Simulation summary

| crystal | symmetry | system | theory | remark | bulk modulus B [GPa] | lab value |
|---|---|---|---|---|---|---|
| tetragonal As2CuO4 | P4/ncc, #130 | - | SevenNet-0 (machine-learned potential) | not the ground state | 53 | - |
| orthorhombic TaPt5 | Cmmm, #65 | - | DFT-r2SCAN | - | 267 | - |
| orthorhombic AlB4Sb5 | Imm2, #44 | - | MACE-MPA-0 (machine-learned potential) | - | 103 | - |
| orthorhombic Nb2B3 | Cmcm, #63 | - | DFT-r2SCAN | - | 288 | - |
| Y3AlSi3 | Cmcm | - | DFT-r2SCAN | - | 93 | - |
| tetragonal HfTiGe | I4/mmm, #139 | - | DFT-r2SCAN | - | 138 | - |
| BaSrLaBiO6 | P-1 | - | r2SCAN+rVV10 | - | 120 | - |
| Zr6CBi | R-3 | - | DFT-r2SCAN | - | 109 | - |
| orthorhombic Pd3Ag5 | Cmmm, #65 | - | DFT-r2SCAN | - | 130 | - |
| Tl2ZnGeTe4 | I-42m | - | r2SCAN+rVV10 | - | 29 | - |
| orthorhombic Mg2HgPo3 | Fdd2, #43 | - | DFT-r2SCAN | - | 33 | - |
| tetragonal Sr2Cu3O2Se2 | I4/mmm, #139 | - | DFT-r2SCAN | - | 78 | - |
| InGaAs2 | P3m1 | 1 + 1 superlattice | DFT-PBEsol | - | 60 | - |
| tetragonal Hf2ZrNi4Bi4 | I-42m, #121 | - | DFT-r2SCAN | - | 107 | - |
| monoclinic C6H8N2 | P2_1/c, #14 | - | r2SCAN+rVV10 | - | 12 | - |
| tetragonal BaTiN2 | P4/nmm, #129 | - | r2SCAN+rVV10 | - | 117 | - |
| monoclinic Ba2Ag(BO3)2 | C2/m, #12 | - | DFT-r2SCAN | - | 68 | - |
| pyrochlore Hg2Ta2O7 | - | - | DFT-r2SCAN | - | 177 | - |
| BaSrPtCl | P21/m | - | DFT-PBEsol | - | 35 | - |
| tetragonal TiCr5Ga2 | P-4m2, #115 | - | DFT-r2SCAN | - | 96 | - |
| trigonal PbAlIO6 | P312, #149 | - | DFT-r2SCAN | - | 112 | - |
| orthorhombic PbSn3Se3S | Amm2, #38 | - | SOGGA11 | - | 64 | - |
| tetragonal Sr2CrZrO6 | I4/m, #87 | - | r2SCAN+U | - | 173 | - |
| tetragonal Cs2CaMgAs2 | P-4m2, #115 | - | r2SCAN+rVV10 | - | 25 | - |
| cubic Li2O | Fm-3m, #225 | - | SCAN | - | 88 | bulk modulus 82 GPa (300 K, from elastic constants by inelastic neutron scattering) |
| huntite-type SmFe3(BO3)4 | - | - | r2SCAN+U | - | 181 | - |
| trigonal CsSc6Te8 | P-3, #147 | - | DFT-r2SCAN | - | 41 | - |
| monoclinic KPb2Cl5 | P2_1/c, #14 | - | r2SCANh | it relaxed far from the starting structure | 24 | - |
| α-ZrW2O8 | - | - | rVV10 | - | 92 | bulk modulus 72.5 GPa (cubic) |
| tetragonal Sc4HfCd | P4/mmm, #123 | - | PET-OMat-S (machine-learned potential) | - | 62 | - |
| BaCu2GeS4 | P3121 | - | DFT-r2SCAN | - | 63 | - |
| B2 TiCo | - | - | EAM (force field) | - | 129 | bulk modulus 154 GPa |